Formula, Symmetry, System, expt., Method, Result
L12 NbIr3, -, -, -, GGA-PBEsol, elastic constant C44 270.1 GPa; Poisson's ratio (Hill average) 0.238; longitudinal speed of sound in a polycrystal 5.825 km/s; transverse speed of sound in a polycrystal 3.417 km/s; elastic Debye temperature 461.1 K
Ti8Fe6IrPt, I4/mmm, -, -, PET-OMat-S (machine-learned potential), elastic constant C44 68.52 GPa; Poisson's ratio (Hill average) 0.330; longitudinal speed of sound in a polycrystal 5.708 km/s; transverse speed of sound in a polycrystal 2.873 km/s; elastic Debye temperature 402.4 K
ZrTi2B6, R-3m, -, -, GGA-PBEsol, elastic constant C44 264.7 GPa; Poisson's ratio (Hill average) 0.129; longitudinal speed of sound in a polycrystal 10.73 km/s; transverse speed of sound in a polycrystal 7.002 km/s; elastic Debye temperature 1099 K
Zr3Au2Cd, P4/mmm, -, -, PET-OMat-S (machine-learned potential), elastic constant C44 58.25 GPa; Poisson's ratio (Hill average) 0.380
PbTe (lead telluride), P6_3/mmc, starting model isostructural with NiAs, "PbTe (Fm-3m): longitudinal speed of sound = 2910 m/s (300 K, ultrasonic pulse-echo), Debye temperature = 130 K (calorimetric, average over 20-260 K); PbTe (NaCl type, Fm-3m): transverse speed of sound = 1600 m/s; PbTe (cubic, Fm-3m): Poisson's ratio = 0.27 (polycrystal, 293 K, isotropic average from single-crystal data)", PET-MAD-S 1.6 (machine-learned potential), elastic constant C44 33.24 GPa; Poisson's ratio (Hill average) 0.281; longitudinal speed of sound in a polycrystal 2.888 km/s; transverse speed of sound in a polycrystal 1.594 km/s; elastic Debye temperature 161.0 K
TaNbN2, P-62m, -, -, PET-OMat-S (machine-learned potential), elastic constant C44 197.6 GPa; Poisson's ratio (Hill average) 0.229; longitudinal speed of sound in a polycrystal 7.426 km/s; transverse speed of sound in a polycrystal 4.402 km/s; elastic Debye temperature 651.9 K
ZrCuSn, P63mc, -, -, PET-OMAD-S (machine-learned potential), elastic constant C44 77.76 GPa; Poisson's ratio (Hill average) 0.255; longitudinal speed of sound in a polycrystal 4.861 km/s; transverse speed of sound in a polycrystal 2.788 km/s; elastic Debye temperature 350.1 K
MgZn5Te6, P3m1, -, -, MACE-MPA-0+D3(BJ) (machine-learned potential), elastic constant C44 14.53 GPa; Poisson's ratio (Hill average) 0.339; longitudinal speed of sound in a polycrystal 3.748 km/s; transverse speed of sound in a polycrystal 1.851 km/s; elastic Debye temperature 200.4 K
Ni2Au3CuSn6, P-31m, -, -, MACE-MPA-0 (machine-learned potential), elastic constant C44 34.08 GPa; Poisson's ratio (Hill average) 0.339; longitudinal speed of sound in a polycrystal 3.511 km/s; transverse speed of sound in a polycrystal 1.735 km/s; elastic Debye temperature 211.1 K
Rb2NaBi, P63/mmc, on the lattice of K2NaBi, -, GGA-PBEsol, elastic constant C44 7.29 GPa; Poisson's ratio (Hill average) 0.280; longitudinal speed of sound in a polycrystal 2.639 km/s; transverse speed of sound in a polycrystal 1.459 km/s; elastic Debye temperature 142.9 K
ordered Sc0.25Al0.75N, R3m, -, -, PET-OMat-S (machine-learned potential), elastic constant C44 57.91 GPa; Poisson's ratio (Hill average) 0.282
CO2 (carbon dioxide), I-42d, -, "CO2 (Pa-3): Poisson's ratio = 0.26 (80 K), longitudinal speed of sound = 2.9 km/s (80 K, sound velocity measurement by Yamashita and Kato), transverse speed of sound = 1.65 km/s (80 K, sound velocity measurement by Yamashita and Kato); CO2 (solid, Pa-3): Debye temperature = 140 K (calorimetric, from low-temperature heat capacity)", MACE-MPA-0 (machine-learned potential), elastic constant C44 175.3 GPa; Poisson's ratio (Hill average) 0.148; longitudinal speed of sound in a polycrystal 9.823 km/s; transverse speed of sound in a polycrystal 6.315 km/s; elastic Debye temperature 1031 K
LiScTe2, P-3m1, -, -, PET-OMAD-S (machine-learned potential), elastic constant C44 26.79 GPa; Poisson's ratio (Hill average) 0.186; longitudinal speed of sound in a polycrystal 3.648 km/s; transverse speed of sound in a polycrystal 2.266 km/s; elastic Debye temperature 255.5 K
Sr4N2HBr, R-3m, -, -, SevenNet-l3i5 (machine-learned potential), elastic constant C44 20.08 GPa; Poisson's ratio (Hill average) 0.269; longitudinal speed of sound in a polycrystal 4.241 km/s; transverse speed of sound in a polycrystal 2.383 km/s; elastic Debye temperature 278.9 K
CsTcF6, R-3m, -, -, MACE-MPA-0 (machine-learned potential), elastic constant C44 8.72 GPa; Poisson's ratio (Hill average) 0.241; longitudinal speed of sound in a polycrystal 2.858 km/s; transverse speed of sound in a polycrystal 1.669 km/s; elastic Debye temperature 201.7 K
CaAg2SnS4, I-42m, -, -, PET-OMAD-S (machine-learned potential), elastic constant C44 13.59 GPa; Poisson's ratio (Hill average) 0.423